First-principles data

cubic VFeSb, at 2.5 GPa; r2SCAN (remark: doubtful); lowest optical phonon at the zone centre (negative if imaginary) 229.7 cm⁻¹
double perovskite Ba2HoSbO6; MACE-MPA-0 (machine-learned potential) (remark: not the ground state); lowest optical phonon at the zone centre (negative if imaginary) 21.54 cm⁻¹
NbIrSn (space group F-43m); PBEsol; lowest optical phonon at the zone centre (negative if imaginary) 190.6 cm⁻¹; birefringence (extraordinary less ordinary index) 0.000
Zr2NbVN4 (space group Pmm2); PET-OMat-S (machine-learned potential); lowest optical phonon at the zone centre (negative if imaginary) 133.0 cm⁻¹
RbMg4As3 (space group P4/mmm); r2SCAN; lowest optical phonon at the zone centre (negative if imaginary) 38.89 cm⁻¹; mean lattice thermal conductivity at 300 K 2.272 W/(m K); lattice thermal conductivity across the c axis at 300 K 3.123 W/(m K); lattice thermal conductivity along the c axis at 300 K 0.569 W/(m K); mean lattice thermal conductivity at 300 K with a single isotope of each element 2.338 W/(m K)
LiAgSe (space group F-43m); PBEsol; lowest optical phonon at the zone centre (negative if imaginary) 125.0 cm⁻¹
Pb3Si4 (space group R-3m); PET-MAD-S 1.6 (machine-learned potential); lowest optical phonon at the zone centre (negative if imaginary) 22.07 cm⁻¹
Be6S5O (space group P31m), ε_biax = +0.8% in the (0001) plane; r2SCAN+D3(BJ); lowest optical phonon at the zone centre (negative if imaginary) 182.5 cm⁻¹; mean electronic relative permittivity 4.878; long-wavelength refractive index (mean over directions) 2.209; birefringence (extraordinary less ordinary index) 0.016
BeCdHg2Te4 (space group P-42m); r2SCAN; lowest optical phonon at the zone centre (negative if imaginary) 18.44 cm⁻¹; mean lattice thermal conductivity at 300 K 1.330 W/(m K); lattice thermal conductivity across the c axis at 300 K 1.425 W/(m K); mean lattice thermal conductivity at 300 K with a single isotope of each element 1.337 W/(m K)
TiMoRu3Co3 (space group P4mm); PBEsol; lowest optical phonon at the zone centre (negative if imaginary) 128.0 cm⁻¹; resistivity from phonons at 300 K (in the basal plane) 27.19 μΩ cm; resistivity from phonons at 300 K (along c) 40.03 μΩ cm; electron-phonon coupling constant λ 0.670; electrons' mean free path at 300 K 3.286 nm
ordered RbInSi0.5Ge1.5O6 (space group P1), in the unit cell of K2In2SiGe3O12; PBEsol; lowest optical phonon at the zone centre (negative if imaginary) 57.18 cm⁻¹; mean electronic relative permittivity 3.542; long-wavelength refractive index (mean over directions) 1.882
Zr2PdBi3 (space group P-4m2), in the unit cell of Zr2PdSb3; HSE06; lowest optical phonon at the zone centre (negative if imaginary) 58.57 cm⁻¹
AgPN2 (space group I-42d); PET-OMat-S (machine-learned potential); lowest optical phonon at the zone centre (negative if imaginary) 93.10 cm⁻¹; mean lattice thermal conductivity at 300 K 10.72 W/(m K); lattice thermal conductivity across the c axis at 300 K 10.69 W/(m K); lattice thermal conductivity along the c axis at 300 K 10.78 W/(m K); mean lattice thermal conductivity at 300 K with a single isotope of each element 10.77 W/(m K)
ZrTi2SSe5 (space group P3m1); rVV10; lowest optical phonon at the zone centre (negative if imaginary) 23.91 cm⁻¹
KTaO3 (space group Pm-3m), -2% uniaxial strain along [111]; PET-OMAD-S (machine-learned potential); lowest optical phonon at the zone centre (negative if imaginary) 114.6 cm⁻¹; mean lattice thermal conductivity at 300 K 15.96 W/(m K); lattice thermal conductivity across the c axis at 300 K 16.19 W/(m K); lattice thermal conductivity along the c axis at 300 K 15.48 W/(m K); mean lattice thermal conductivity at 300 K with a single isotope of each element 16.04 W/(m K) [experimental value: unstrained KTaO3 (Pm-3m): thermal conductivity = 13.4 W/(m K) (300 K, 3-omega), thermal conductivity = 13.1 W/(m K) (300 K)]
ordered ZnS0.4Se0.2Te0.4 (space group Cm), ε_biax = +1% in the (001) plane; HSE06; lowest optical phonon at the zone centre (negative if imaginary) 53.72 cm⁻¹
Co5Pd (space group P-3m1); HSE06 (remark: doubtful: the run may have ended in a false, metastable or unconverged electronic or spin state); lowest optical phonon at the zone centre (negative if imaginary) -217.4 cm⁻¹
Y3InS (space group Pm-3m); PET-MAD-S 1.6 (machine-learned potential); lowest optical phonon at the zone centre (negative if imaginary) 74.26 cm⁻¹
IGZO (InGaZnO4) (space group R3m), -3% [11-20] uniaxial strain; r2SCAN; lowest optical phonon at the zone centre (negative if imaginary) 86.94 cm⁻¹; mean electronic relative permittivity 4.067; long-wavelength refractive index (mean over directions) 2.017 [experimental value: unstrained InGaZnO4 (phase not stated): electronic permittivity = 3.6]
indium monotelluride (InTe) (space group C2/m); r2SCAN+D3(BJ); lowest optical phonon at the zone centre (negative if imaginary) 31.25 cm⁻¹
BeZnTe2 (space group Pmn21); PET-OMat-S+D3(BJ) (machine-learned potential); lowest optical phonon at the zone centre (negative if imaginary) 48.58 cm⁻¹; mean lattice thermal conductivity at 300 K 16.70 W/(m K); mean lattice thermal conductivity at 300 K with a single isotope of each element 17.68 W/(m K)
CsMgSbCl6 (space group P312); PBEsol; lowest optical phonon at the zone centre (negative if imaginary) 31.13 cm⁻¹; mean electronic relative permittivity 2.997; long-wavelength refractive index (mean over directions) 1.731; birefringence (extraordinary less ordinary index) -0.150
MnAg2AuS4 (space group I-42m); HSE06; lowest optical phonon at the zone centre (negative if imaginary) -43.90 cm⁻¹
delafossite PdCoO2 (space group R-3m), -1.6% biaxial strain in the (10-10) plane; PBEsol; lowest optical phonon at the zone centre (negative if imaginary) 163.2 cm⁻¹